Formula & Symmetry & Case & Functional & Remark & Result & expt. \\
\hline
Cs$_2$CoI$_4$ & No. 62 & - & hybrid DFT (HSE06) & - & calculated smallest direct gap 3.46 eV; calculated electronic band gap E$_g$ with SOC included 3.26 eV & - \\
EuCdB$_5$O$_{10}$ & No. 14 & 600 K & DFT (r2SCAN) & - & cubic anharmonicity of the forces at classical thermal amplitudes as a percentage of the harmonic term 16; percentage contribution of four-phonon processes to the scattering of heat-carrying phonons 9; wave-like tunneling share of κ$_L$ in percent 39 & - \\
NaCl-type plutonium arsenide & - & - & r²SCAN+rVV10 & - & elastic modulus c$_{11}$ 183 GPa; elastic modulus c$_{12}$ 10.5 GPa; elastic modulus c$_{44}$ 30.1 GPa & - \\
AgScSe$_2$ & No. 8 & - & hybrid DFT (HSE06) & - & calculated VBM–CBM gap 1.31 eV & - \\
ZrMo$_2$(100) [Fd$\bar{3}$m] on top of LaSn$_3$(100) [Pm$\bar{3}$m] & - & - & r²SCAN+rVV10 & - & work of separation per unit area 3.44 J/m^2; smallest cross-interface atomic separation 2.75 Å; Φ(ZrMo$_2$) − Φ(LaSn$_3$) -1.03 eV & - \\
Pt$_2$Ni$_4$Al$_5$Ga & No. 44 & middle pair & WC & doubtful: it includes the strain energy of another functional's geometry & defect–defect interaction energy (negative if attractive) 0.158 eV & - \\
Na2ZrI6 & R-3 & - & HSE06+D3 & - & magnetic moment per atom 0.00 μB/atom & - \\
La10Bi3Te3 & P-62m & - & r²SCAN+rVV10 & - & average net Bader charge per La atom 0.96 e; average net Bader charge per Bi atom -1.68 e; average net Bader charge per Te atom -1.51 e & - \\
SnMo2O5 & P21/c & - & r²SCAN+rVV10 & - & D$_{calc}$ 6.24 g/cm³; ΔE vs. competing phases 18 meV per atom; N(E$_F$) 0.12 per eV per atom & - \\
PtZn2Ge & P63/mmc & - & DFT (r2SCAN) & - & elastic modulus c$_{11}$ 191 GPa; elastic modulus c$_{12}$ 167 GPa; elastic modulus c$_{13}$ 53.3 GPa; elastic modulus c$_{33}$ 247 GPa; elastic modulus c$_{44}$ 25.5 GPa & - \\
Be$_2$Zn$_3$Se$_3$Te$_2$ & No. 160 & - & DFT (r2SCAN) & - & frequency of the lowest Γ-point optical mode (negative values denote imaginary frequencies) 38.44 1/cm & - \\
MnPd$_2$Te$_3$ & No. 11 & - & r²SCAN+rVV10 & - & N(E$_F$) including spin-orbit coupling 0.57 per eV per atom & - \\
AgSnSb$_2$Te$_4$ & No. 10 & - & r²SCAN+rVV10 & - & plasma frequency 5.36 eV; root mean square (RMS) electron velocity on the Fermi surface 7.88 ×10⁵ m/s; bulk resistivity × electron mean free path 14.3 ×10⁻¹⁶ Ω m²; smallest principal plasma frequency 5.11 eV; largest intraband plasma frequency 5.54 eV; figure of merit ρλ along the optimal transport axis 13.8 ×10⁻¹⁶ Ω m² & - \\
SrSiO3 & P-1 & - & hybrid DFT (HSE06) & - & largest eigenvalue of the HSE06 κ$_l$ tensor at 300 K 2.82 W/m-K & - \\
Ba$_2$La$_2$Mg$_2$TiWO$_{12}$ & No. 164 & - & DFT (r2SCAN) & - & formation energy -3.24 eV per atom & - \\
Ti$_3$CuZn$_2$ & No. 123 & neutral antisite Cu on the Zn sublattice, 24-atom supercell, elemental reference states & optPBE-vdW & doubtful: it includes the strain energy of another functional's geometry & defect formation enthalpy ΔH$_f$ 0.33 eV & - \\
K$_2$BaCr$_2$O$_8$ & No. 166 & - & DFT (r2SCAN) & - & E$_{hull}$ 0.0 meV per atom; cohesive energy of the solid 4.94 eV per atom; D$_{calc}$ 3.68 g/cm³ & density = 3.63 g/cm³ (hexagonal, 298 K) \\
Mo3Rh2Cu3 & Amm2 & - & PET-MAD-S 1.6 (machine-learned potential) & doubtful: it relaxed to a cell whose proportions differ from the given one's by over 8% & frequency of the lowest Γ-point optical mode (negative values denote imaginary frequencies) 40.55 1/cm & - \\
P-4m2 InGaP2(100) [zincblende (110)] on P-4m2 Si3Ge(112) [diamond structure (110)], fit 2 & - & - & r²SCAN+rVV10 & not checked against measurements & valence band offset ΔE$_v$ (positive if lower in Si$_3$Ge) -0.42 eV; conduction band offset ΔE$_c$ (positive if lower in Si$_3$Ge) 0.51 eV & - \\
LaIr$_3$Ge$_2$ & No. 191 & - & DFT (r2SCAN) & - & shear modulus of elasticity 102 GPa; elastic modulus (E) 261 GPa & - \\
Ca$_2$SnGe$_2$ & No. 127 & - & DFT (r2SCAN) & - & magnetic moment per atom 0.00 μB/atom & - \\
Ca4(CN2)N2 & Pnma & holes & r²SCAN+SOC & - & Seebeck coefficient at 300 K and a carrier concentration of 1e+18 cm⁻³ 711 μV/K; Seebeck coefficient at 300 K and a carrier concentration of 1e+19 cm⁻³ 512 μV/K; Seebeck coefficient at 300 K and a carrier concentration of 1e+20 cm⁻³ 314 μV/K; Seebeck coefficient at 300 K and a carrier concentration of 1e+21 cm⁻³ 117 μV/K & - \\
La$_7$Bi$_3$N$_2$ & No. 139 & - & r²SCAN+rVV10 & - & reflectance dip wavelength 660 nm; R$_{min}$ at the reflectivity dip 26 % & - \\
Au$_4$GeBi$_2$ & No. 11 & - & DFT (r2SCAN) & - & formation energy 0.06 eV per atom & - \\
FrAmSe$_4$ & No. 125 & - & r²SCAN+rVV10 & - & electric field gradient (EFG) V$_{zz}$ at francium nuclei -28.3 ×10²¹ V/m²; EFG asymmetry parameter η at the Fr site 0.00; electric field gradient (EFG) V$_{zz}$ at selenium nuclei 51.5 ×10²¹ V/m²; EFG asymmetry parameter η at the Se site 0.28 & - \\
La3Gd5O12 & I212121 & at 600 K & DFT (r2SCAN) & - & a-axis lattice thermal conductivity 3.5 W/m-K; κ$_L$,b 3.4 W/m-K; c-axis phonon thermal conductivity k$_{ph}$ 3.5 W/m-K & - \\
Ba$_2$TiGe$_2$O$_8$ (barium titanium germanate) & No. 35 & - & revPBE & - & volume 16.9 Å³/atom & volume = 15.61 Å³/atom (diffraction) \\
Ba2ErNbO6 & Fm-3m & - & DFT (r2SCAN) & - & number of 5p electrons per barium atom in filled states 5.9; occupied Ba 5p band center relative to the valence band maximum -10.73 eV; number of 5d electrons per erbium atom in filled states 1.3; occupied Er 5d band center relative to the valence band maximum -2.41 eV; number of 4d electrons per niobium atom in filled states 2.6; occupied Nb 4d band center relative to the valence band maximum -3.22 eV & - \\
KH$_4$F$_5$ & No. 88 & - & DFT (r2SCAN) & without LO-TO splitting & maximum zone-center phonon frequency (no LO-TO splitting) 3403 1/cm & - \\
Al$_2$O$_3$(100) [C2/m]/KNbO$_3$(100) [Amm2] heterojunction & - & - & r²SCAN+rVV10 with HSE06 band edges & - & valence band offset ΔE$_v$ (positive if lower in KNbO$_3$) 0.22 eV; conduction band offset ΔE$_c$ (positive if lower in KNbO$_3$) 3.56 eV & - \\
SrGeO3 & C2/c & - & r²SCAN shifted to the HSE06 gap & - & energy at which direct absorption first reaches 1 per micrometre 5.26 eV; calculated absorption edge offset above E$_g$ 0.39 eV; energy at which direct absorption first reaches 10 per micrometre 6.19 eV; absorption coefficient at 589 nm from direct transitions 0.00 per μm; ideal PCE at 0.5 μm absorber thickness (direct transitions only) 0.0 % & - \\
Ba2ZrRuO6 & Fm-3m & - & DFT (r2SCAN) & - & d(log moment)/d(log volume) 0.13; bulk modulus (K) 175 GPa & - \\